{"compound": "B2 ScAg", "method": "PBE", "average linear thermal expansion coefficient at 300 K [ppm/K]": 14.74, "Grüneisen constant γ at 300 K": 1.770, "C_p at 300 K [J/(mol K)]": 50.76, "standard entropy at 298.15 K [J/(mol K)]": 85.62}
{"compound": "chalcopyrite CuInTe2", "method": "PET-OMAD-S (machine-learned potential)", "average linear thermal expansion coefficient at 300 K [ppm/K]": 7.559, "Grüneisen constant γ at 300 K": 0.815, "C_p at 300 K [J/(mol K)]": 97.24, "standard entropy at 298.15 K [J/(mol K)]": 175.88, "observed": "linear thermal expansion coefficient = 7.1 10⁻⁶/K (chalcopyrite, 300 K), standard entropy = 180.8 J/(mol K) (298 K, integrated from measured Cp, low-temperature calorimetry)"}
{"compound": "LaRu2Si2", "space_group": "Fmmm", "method": "PET-OMAD-S (machine-learned potential)", "average linear thermal expansion coefficient at 300 K [ppm/K]": 6.894, "Grüneisen constant γ at 300 K": 1.195, "C_p at 300 K [J/(mol K)]": 112.35, "standard entropy at 298.15 K [J/(mol K)]": 141.20}
{"compound": "cubic ZnS", "method": "PET-OMAD-S (machine-learned potential)", "average linear thermal expansion coefficient at 300 K [ppm/K]": 6.290, "Grüneisen constant γ at 300 K": 0.736, "C_p at 300 K [J/(mol K)]": 45.22, "standard entropy at 298.15 K [J/(mol K)]": 58.84, "observed": "linear thermal expansion coefficient = 6.6 10⁻⁶/K (zinc blende, 298 K), Grüneisen parameter = -0.14 (zincblende, low-temperature limit, from thermal expansion), heat capacity = 46 J/(mol K) (298.15 K, evaluated table of thermochemical data), standard entropy = 57.7 J/(mol K) (298 K, more stable of two crystalline forms)"}
{"compound": "KF", "space_group": "Fm-3m", "method": "PBEsol", "average linear thermal expansion coefficient at 300 K [ppm/K]": 32.57, "Grüneisen constant γ at 300 K": 1.582, "C_p at 300 K [J/(mol K)]": 49.40, "standard entropy at 298.15 K [J/(mol K)]": 66.40, "observed": "linear thermal expansion coefficient = 30 10⁻⁶/K, Grüneisen parameter = 1.45 (298.15 K, thermodynamic), heat capacity = 50 J/(mol K) (298 K), standard entropy = 67 J/(mol K) (298 K)"}
{"compound": "Ta", "space_group": "Im-3m, no. 229", "method": "PBE", "average linear thermal expansion coefficient at 300 K [ppm/K]": 7.137, "Grüneisen constant γ at 300 K": 1.843, "C_p at 300 K [J/(mol K)]": 25.53, "standard entropy at 298.15 K [J/(mol K)]": 42.02, "observed": "linear thermal expansion coefficient = 6.5 10⁻⁶/K (at STP), Grüneisen parameter = 1.64 (300 K, thermodynamic value), heat capacity = 25.7 J/(mol K) (bcc, 298 K), standard entropy = 9.9 cal/(mol K) (298 K)"}
{"compound": "Li-Mg compound LiMg7", "space_group": "P-6m2, no. 187", "method": "PET-OMAD-S (machine-learned potential)", "average linear thermal expansion coefficient at 300 K [ppm/K]": 26.78, "Grüneisen constant γ at 300 K": 1.514, "C_p at 300 K [J/(mol K)]": 192.96, "standard entropy at 298.15 K [J/(mol K)]": 241.84}
{"compound": "titanium nitride TiN", "method": "PET-OMAD-S (machine-learned potential)", "average linear thermal expansion coefficient at 300 K [ppm/K]": 5.597, "Grüneisen constant γ at 300 K": 1.455, "C_p at 300 K [J/(mol K)]": 36.76, "standard entropy at 298.15 K [J/(mol K)]": 30.28, "observed": "linear thermal expansion coefficient = 9.3 10⁻⁶/K (293 to 1273 K), heat capacity = 37.07 J/(mol K) (rock-salt, 298 K), standard entropy = 30.24 J/(mol K) (osbornite, 298 K)"}
{"compound": "Ba-Cd compound BaCd", "space_group": "Pm-3m, no. 221", "method": "PET-OMAD-S (machine-learned potential)", "average linear thermal expansion coefficient at 300 K [ppm/K]": 21.18, "Grüneisen constant γ at 300 K": 1.284, "C_p at 300 K [J/(mol K)]": 50.68, "standard entropy at 298.15 K [J/(mol K)]": 112.44}
{"compound": "scheelite-type SrWO4", "method": "PET-OMAD-S (machine-learned potential)", "average linear thermal expansion coefficient at 300 K [ppm/K]": 11.54, "Grüneisen constant γ at 300 K": 1.074, "C_p at 300 K [J/(mol K)]": 117.00, "standard entropy at 298.15 K [J/(mol K)]": 143.94, "observed": "linear thermal expansion coefficient = 8.61 10⁻⁶/K (in the basal plane, 303.15 to 773.15 K, dilatometry along a), heat capacity = 125.5 J/(mol K) (298 K), standard entropy = 138 J/(mol K) (tetragonal, 298 K)"}
{"compound": "fcc Ti", "method": "PBEsol", "average linear thermal expansion coefficient at 300 K [ppm/K]": 8.271, "Grüneisen constant γ at 300 K": 1.141, "C_p at 300 K [J/(mol K)]": 25.05, "standard entropy at 298.15 K [J/(mol K)]": 34.55, "observed": "Ti (P63/mmc): heat capacity = 24.8 J/(mol K); Ti (hcp, P63/mmc): Grüneisen parameter = 1.2 (293 K); Ti (hexagonal, P63/mmc): linear thermal expansion coefficient = 8.5 10⁻⁶/K; Ti (α, P63/mmc): standard entropy = 30.63 J/(mol K) (298 K)"}
{"compound": "ordered Rb0.75K0.25I", "space_group": "Pm-3m, no. 221", "method": "PET-OMAD-S (machine-learned potential)", "average linear thermal expansion coefficient at 300 K [ppm/K]": 48.88, "Grüneisen constant γ at 300 K": 1.796, "C_p at 300 K [J/(mol K)]": 53.44, "standard entropy at 298.15 K [J/(mol K)]": 118.22}
{"compound": "C", "space_group": "Fd-3m, no. 227", "system": "pressurized to 3 GPa", "method": "PBEsol", "average linear thermal expansion coefficient at 300 K [ppm/K]": 0.981, "Grüneisen constant γ at 300 K": 0.735, "C_p at 300 K [J/(mol K)]": 6.233, "standard entropy at 298.15 K [J/(mol K)]": 2.371, "observed": "C (Fd-3m) at ambient pressure: linear thermal expansion coefficient = 1.05 10⁻⁶/K (300 K, handbook value); C (diamond, Fd-3m) at ambient pressure: Grüneisen parameter = 1.1 (derived from expansion, compressibility and heat capacity), heat capacity = 6.23 J/(mol K) (298 K), standard entropy = 0.58 cal/(mol K) (298 K, specific heat measurements)"}
{"compound": "magnesium silicide Mg2Si", "space_group": "Fm-3m, no. 225", "method": "PET-OMAD-S (machine-learned potential)", "average linear thermal expansion coefficient at 300 K [ppm/K]": 13.40, "Grüneisen constant γ at 300 K": 1.180, "C_p at 300 K [J/(mol K)]": 68.55, "standard entropy at 298.15 K [J/(mol K)]": 77.16, "observed": "linear thermal expansion coefficient = 14.8 10⁻⁶/K (CaF2 type), Grüneisen parameter = 1.17 (polycrystal, 295 K, macroscopic value from thermal expansion and calorimetry), heat capacity = 70.29 J/(mol K) (290 to 373 K), standard entropy = 81.6 J/(mol K) (298 K)"}
{"compound": "ordered Zn0.75Cd0.25S", "space_group": "P-43m, no. 215", "method": "PBEsol", "average linear thermal expansion coefficient at 300 K [ppm/K]": 6.047, "Grüneisen constant γ at 300 K": 0.733, "C_p at 300 K [J/(mol K)]": 45.54, "standard entropy at 298.15 K [J/(mol K)]": 62.26}
{"compound": "L12 ScIn3", "method": "PET-OMAD-S (machine-learned potential)", "average linear thermal expansion coefficient at 300 K [ppm/K]": 15.89, "Grüneisen constant γ at 300 K": 1.639, "C_p at 300 K [J/(mol K)]": 99.24, "standard entropy at 298.15 K [J/(mol K)]": 167.20}